DFT results

Ga₆Mn₅ (C2/m)
functional: r²SCAN
average volume of manganese atoms by Bader partitioning: 12.9 Å^3
average volume of gallium atoms by Bader partitioning: 16.8 Å^3

Ag₂Cr₂S₆Si (C2/m)
functional: HSE06
calculated electronic band gap: 2.5 eV

C₁₂H₁₂I₃N₂Sb (P-1), 121Sb Mössbauer resonance
functional: r²SCAN+rVV10
isomer shift (IS) at the Sb site relative to InSb: -8.56 mm/s
Sb Mössbauer quadrupole coupling constant e²qQ: -7.98 mm/s
main component Vzz of the EFG tensor at Sb: 18.2 ×10²¹ V/m²
EFG asymmetry (Sb): 0.34

Ba6NiMn (P-31c)
functional: PET-OMat-S (machine-learned potential)
remark: not the ground state
lowest q = 0 optical phonon frequency ν_opt (minus sign if imaginary): 29.89 cm^-1

C₇H₉ClN₄O (P-1)
functional: r²SCAN+rVV10
energy spacing of the two uppermost valence bands: 0.06 eV

HfZr3Sb4 (R3)
functional: r²SCAN
calculated electronic band gap: 0.0 eV

Ca₅OSn₃ (I4/mcm)
functional: r²SCAN
Ca 3d partial density of states at the Fermi level per eV per Ca atom: 0.26
Sn 5s partial density of states at the Fermi level per eV per Sn atom: 0.005
Sn 5p partial density of states at the Fermi level per eV per Sn atom: 0.83
O 2p partial density of states at the Fermi level per eV per O atom: 0.017

cubic boron arsenide (F-43m), [110], [001] shear strain component = +1.12%
functional: HSE06
calculated direct gap Eg,dir: 3.983 eV
lab value: unstrained BAs (zinc blende, F-43m): smallest direct gap 4.12 eV (300 K, spectroscopic ellipsometry)

FHgNaO₄S (C2/c)
functional: r²SCAN shifted to the HSE06 gap
refractive index n at 7° from [100] (λ = 589 nm): 1.64
nb(589 nm): 1.70
589 nm index of refraction with vibration direction nearly normal to (001): 1.72

GaP(110) on a HfSiO₄(101) substrate, fit 2
functional: r²SCAN+rVV10 with HSE06 band edges
valence band offset of GaP with respect to HfSiO₄: 1.91 eV
conduction band offset of GaP with respect to HfSiO₄: -3.17 eV

La2NiCu3As4 (P-4m2)
functional: r²SCAN
average volume per atom: 18 Å3/atom

InPd₅Se(101) surface (P4/mmm), half a plane of Pd termination above Pd and Pd
functional: r²SCAN
work function Φ: 4.6 eV

Se₄SnZn₂ (I-42m)
functional: r²SCAN+rVV10
calculated electronic band gap: 1.4 eV

BaMoO4 (P21/m), (100) surface, 13.8 Å film
functional: HLE17
CBM depth below vacuum: 3.5 eV

zinc-blende beryllium sulfide, (111)-plane biaxial strain: -0.75%
functional: WC
calculated direct gap Eg,dir: 5.460 eV

Ba₂BiCa₂OP (I4mm), 300 K
functional: r²SCAN+rVV10
ω at 50% κph accumulation (100 nm grains): 58 cm^-1
ω at 90% κph accumulation (100 nm grains): 220 cm^-1

La5CuPb3 (P63/mcm)
functional: r²SCAN
first-neighbor distance r(La–Cu): 3.07 angstrom
first-neighbor distance r(La–Pb): 3.31 angstrom

SrNi2As2 (I4/mmm)
functional: r²SCAN
imaginary dielectric function ε2 (interband only) at 3 eV: 5.1
imaginary dielectric function ε2 (interband only) at 5 eV: 7.1

wurtzite silicon carbide, vacant C site
functional: DD-RSH-CAM
remark: further charges may be stable
ZPL energy for hole capture by the +1 charge state: 1.77 eV
Franck-Condon shift dFC for capture of a hole by a center of charge +1: 0.41 eV
average phonon energy ⟨ħω⟩ for hole trapping at a defect of charge +1: 73 meV
lower limit on the Huang–Rhys factor for hole capture by a center of charge +1: 5.5
classical barrier ΔEb for non-radiative hole capture in the +1 charge state: 1.15 eV
peak photon energy emitted if hole capture by the +1 charge state is radiative: 1.37 eV

ordered Mg₀.₇₅Zn₀.₂₅In₃ (P4/mmm)
functional: r²SCAN
remark: metallic, and in good metals electrons carry most of the heat
B/G: 5.64
longitudinal sound velocity vL: 2.93 km s⁻¹
transverse acoustic velocity: 1.11 km s⁻¹
mean sound velocity vm: 1.26 km s⁻¹
Debye temperature TD: 130 K
minimum lattice contribution to the thermal conductivity: 0.34 W m-1 K-1

BaMg2NiIn (P4/mmm)
functional: r²SCAN
magnetic moment at the Ba site: 0.16 μ_B
magnetic moment at the Ni site: 0.24 μ_B

PPdSc(001) surface (Pnma), slab thickness = 3.7 Å
functional: r²SCAN
surface ionization potential: 3.9 eV

F₄GeRb₂ (Cmcm)
functional: r²SCAN
average volume per atom: 21 Å3/atom

GeS(100)/BaMg₂As₂(10-11) stack
functional: r²SCAN+rVV10
work of separation per unit area: 0.59 J m⁻²
smallest cross-interface atomic separation: 2.52 angstrom
interfacial dipole: 0.81 eV